Calculated properties

compound & symmetry & case & functional & atomic volume [Å^3/atom] & lab value \\
\hline
AlB2-type YB2 & P6/mmm & +0.75% biaxial strain in the (10-10) plane & WC & 12.0 & unstrained YB2 (P6/mmm): volume = 12.12 Å³/atom (diffraction) \\
trigonal BaAlSiH & P3m1 & - & DFT (PBE) & 21.2 & - \\
hexagonal FrCs2Cd3As3 & P-62m & - & HSEsol & 34.1 & - \\
β-Ta2H & C222 & - & r2SCAN meta-GGA & 12.9 & - \\
trigonal CoNiGa2Ge & P3m1 & - & r2SCAN meta-GGA & 13.4 & - \\
tetragonal RbKMn2As2 & P4mm & - & r2SCAN meta-GGA & 25.9 & - \\
trigonal SiGe & P3m1 & - & GFN1-xTB (tight binding) & 23.1 & - \\
tetragonal Ge2SiC & P-4m2 & - & r2SCAN+rVV10 & 16.4 & - \\
tetragonal Mg2ZnO3 & I4/mmm & ε_biax = +1.5% in the (001) plane & rigid-ion Morse (force field) & 9.6 & - \\
KAcZr2O6 & Cm & - & r2SCAN meta-GGA & 14.3 & - \\
orthorhombic K2VAsO5 & Pma2 & - & r2SCAN meta-GGA & 17.2 & - \\
Cs3PdF5 & Pnma & - & r2SCAN+rVV10 & 23.9 & - \\
PbGeSeTe & R3m & - & DFT (PBEsol) & 27.3 & - \\
tetragonal ZnSb2 & I41/amd & - & r2SCAN+rVV10 & 29.9 & - \\
normal spinel Mg2SnO4 & Fd-3m & - & r2SCAN meta-GGA & 11.2 & - \\
KSbF6 & Cmcm & - & DFT (PBE) & 27.4 & - \\